crystal & space group & case & observed & theory & remark & result \\
\hline
Sc$_{2}$AsTe & P6$_{3}$/mmc & -3% biaxial strain in the (0001) plane & - & PET-OMat-S (machine-learned potential) & - & lowest optical phonon at the zone centre (negative if imaginary) 79.20 cm⁻¹ \\
Fe7Ga & I4/mmm & -1.5% biaxial strain in the (110) plane & - & MACE-MPA-0 (machine-learned potential) & - & volume 12.0 Å³/atom \\
Cr$_{3}$IrN & Pm$\bar{3}$m & (111) facet, terminated by half a plane of N, with Cr$_{3}$Ir beneath & - & r2SCAN & - & outer atoms move out from slab middle (N) -0.07 Å \\
CoP$_{2}$ (cobalt diphosphide) & P2$_{1}$/c & sulfur dopant on a phosphorus site (SP), site 4e at 0.34 0.63 0.13, in the growth that favours it most & - & r²SCAN with HSE06 band edges & - & formation energy with Fermi level in mid gap 0.18 eV \\
Ac$_{2}$SnTe & I4$_{1}$/amd & - & - & r²SCAN+rVV10 & - & elongation of the equilibrium shape 1; flatness of the equilibrium shape 1; share of the equilibrium shape on its main form of face 54 %; mean surface energy of the equilibrium shape 0.663 J/m²; formation energy of a 5 nm particle -1.177 eV per atom; sphericity of the equilibrium shape 0.85 \\
SmMnO$_{3}$ (samarium manganite) & Pnma & - & - & r²SCAN+U & - & effective density of valence states at 300 K 1.1e+20 per cm³; distance to the next valence band of its spin 0.55 eV; distance to the valence top of the other spin 1.72 eV \\
Cs2Li2SiO4 & P-1 & - & - & r2SCAN & - & formation energy -2.37 eV/atom \\
VIr$_{8}$ & I4/mmm & - & - & r2SCAN & - & elastic constant (C11) 680 GPa; elastic constant (C12) 150 GPa; elastic constant (C13) 255 GPa; elastic constant (C33) 584 GPa; elastic constant (C44) 272 GPa; elastic constant (C66) 181 GPa \\
HfSi$_{6}$Te$_{8}$ & R$\bar{3}$ & - & - & r²SCAN+rVV10 & - & barrier to sliding 7.73 meV/Å²; barrier to sliding, at the harder gap if there are two 7.73 meV/Å² \\
BaMgBiF & P4/nmm & Mg vacancy, in the growth that favours it most & - & r²SCAN+rVV10 with HSE06 band edges & further charges may be stable & formation energy with Fermi level at valence band top (charge +2) 1.69 eV; formation energy with Fermi level at valence band top (charge -2) 2.53 eV \\
K$_{2}$AgSnCl$_{8}$ & P$\bar{1}$ & - & - & r²SCAN+rVV10 & - & electron density of states mass 11 m_e; effective density of conduction states at 300 K 9e+20 per cm³; distance to the next conduction band of its spin 1.75 eV; hole mass 29 m_e; hole density of states mass 12 m_e; effective density of valence states at 300 K 1e+21 per cm³ \\
HfFePd6 & P4/mmm & on the lattice of HfTiPd6 & - & HSE06 & doubtful: the average over energy may be far from the value at the Fermi level itself, and can even change the other way & density of states within about 0.4 eV of the Fermi level 0.249 states/eV per atom \\
Ti2CoAl3 & P4/mmm & - & - & r2SCAN & - & volume 14.4 Å³/atom \\
MnSnO4 & I41md & - & - & r²SCAN+U & - & volume 10.7 Å³/atom \\
ordered Ga$_{0.5}$Al$_{0.5}$Te & P$\bar{6}$m2 & - & - & r²SCAN+rVV10 & - & electrons per atom (filled shells, Ga 4s) 1.2; band centre from the valence band top (filled shells, Ga 4s) -7.01 eV; electrons per atom (filled shells, Ga 4p) 1.9; electrons per atom (filled shells, Al 3p) 1.9; electrons per atom (filled shells, Te 5s) 1.7; band centre from the valence band top (filled shells, Te 5s) -11.57 eV \\
tetragonal Ag2 Be1 S4 Ti1 & I-42m & uniaxially strained by -3% along [100] & - & PBEsol+DMFT & - & largest lasting moment of a d shell in the paramagnet 0.000 μB; largest instantaneous moment of a d shell 1.468 μB \\
Ba$_{6}$CeO$_{8}$ & Fm$\bar{3}$m & - & - & r2SCAN & - & mean on site force constant (Ba) 88 N/m; mean on site force constant (Ce) 303 N/m; mean on site force constant (O) 76 N/m \\
(CH$_{3}$NH$_{3}$)$_{2}$AgInBr$_{6}$ & P$\bar{3}$ & - & - & r²SCAN+rVV10 & - & electron mass (in the ab plane) 0.71 m_e; electron mass (along c) 3.6 m_e \\
C$_{9}$H$_{10}$BF$_{4}$NO$_{2}$ & P$\bar{1}$ & - & - & r²SCAN+rVV10 & - & distance to the next valence band 0.26 eV \\
PbTaSe$_{2}$ & P$\bar{6}$m2 & - & - & r2SCAN & - & density 9.23 g/cm³; energy above competing phases -19 meV/atom; states at Fermi level 0.44 per eV per atom \\
CaLaCuSSe$_{2}$ & Cmcm & - & - & HISS+SOC & - & calculated widest gap near the Fermi level 2.230 eV; calculated gap between filled and empty levels 2.230 eV \\
CdMn$_{7}$O$_{12}$ & Im$\bar{3}$ & - & - & r2SCAN & - & largest atomic moment 3.36 μB; size of the spin polarisation at Fermi level 100 % \\
ordered Cd$_{0.5}$Zn$_{0.5}$Te$_{0.75}$Se$_{0.25}$ & C2 & - & - & r²SCAN + SOC & - & undoped conductivity over relaxation time (600 K) 4.5e-05 ×10¹⁸ per Ω m s; undoped conductivity over relaxation time (900 K) 0.0035 ×10¹⁸ per Ω m s \\
α-stannous selenide & - & temperature: 300 & thermal conductivity 1.7 W/(m K) (along c, 300 K, PPMS thermal transport option and laser flash) & r²SCAN+rVV10 & - & lattice thermal conductivity along c at 300 K by the Boltzmann equation in r2SCAN 1.77 W/(m K) \\
SrGaSbO$_{5}$ & C2/c & - & - & r²SCAN + SOC & - & valence spin splitting 0.00 meV; valence spin splitting coefficient α 0.00 eV Å; conduction spin splitting 0.00 meV; conduction spin splitting coefficient α 0.00 eV Å \\
Sc4TaN5 & Immm & - & - & r2SCAN & - & shear modulus 184 GPa; Young's modulus 440 GPa; Poisson ratio 0.20; density 6.47 g/cm³; hydrostatic bulk modulus 242 GPa; universal anisotropy index 0.01 \\
Eu$_{2}$SiO$_{3}$Cl$_{2}$ & I4/m & - & - & r²SCAN shifted to the HSE06 gap & - & refractive index at long wavelengths 1.79; electronic permittivity 3.20; refractive index at 589 nm 1.83; birefringence at long wavelengths 0.023; birefringence at 589 nm 0.020; Abbe number 24 \\
Fe$_{2}$Co$_{3}$Si & P$\bar{3}$m1 & - & - & the RPA on formation and cohesion (on r²SCAN's orbitals) & - & cohesive energy by the RPA 4.47 eV per atom \\
Al7P2As3Sb2 & R3m & - & - & PBEsol & - & calculated smallest direct gap 0.519 eV \\
TiP$_{2}$ (titanium diphosphide) & Pnma & - & - & r2SCAN & - & mean linear thermal expansion at 300 K 10.1 ppm/K; mean linear thermal expansion from 300 to 1000 K 11.3 ppm/K; fully quasi harmonic thermal expansion at 300 K 10.6 ppm/K; mean Gruneisen parameter at 300 K 1.60; thermal pressure at 300 K 4.0 MPa/K; zero point swelling 0.71 % of volume \\
MnSO4·4H2O & P21/c & - & - & r²SCAN+U+rVV10 & - & electron effective mass 0.51 m_e \\
B$_{3}$P$_{3}$N$_{8}$ & C2 & - & - & HSE06 & - & magnetic moment 0.00 μB/atom \\